First-principles data

PtCoFe (P63/mmc), at 6 GPa
functional: PBEsol+SOC
magnetization M: 1.59 μB per atom

Cr2La2O3S2 (I4/mmm)
functional: LAK
remark: not the ground state
magnetization M: 0.89 μB per atom

L10 FeNi, +3.38% shear strain between [001] and [100]
functional: GGA-PBEsol
magnetization M: 1.57 μB per atom
lab value: unstrained FeNi (alloy, Fm-3m): saturation moment per atom 1.64 μB (magnetic induction)

SnSrGeO5 (Pbam)
functional: r²SCAN
magnetization M: 0.00 μB per atom

SrAs2P (C2/m)
functional: r²SCAN
magnetization M: 0.00 μB per atom

Fe2I5Br (Cm)
functional: rVV10
remark: doubtful: the run may have ended in a false, metastable or unconverged electronic or spin state
magnetization M: 0.25 μB per atom

FeTiGe2 (Pbam)
functional: r²SCAN
magnetization M: 0.00 μB per atom

AuCd2HgO4 (C2/m)
functional: r²SCAN
magnetization M: 0.00 μB per atom

NaScPaSe4 (Imma)
functional: r²SCAN+rVV10
magnetization M: 0.00 μB per atom

K2Pa2Se5 (Cmce)
functional: r²SCAN+rVV10
magnetization M: 0.22 μB per atom

Mn5B2 (C2/c)
functional: r²SCAN
remark: doubtful
magnetization M: 0.14 μB per atom

Zn2Ca13 (P-1)
functional: r²SCAN
magnetization M: 0.00 μB per atom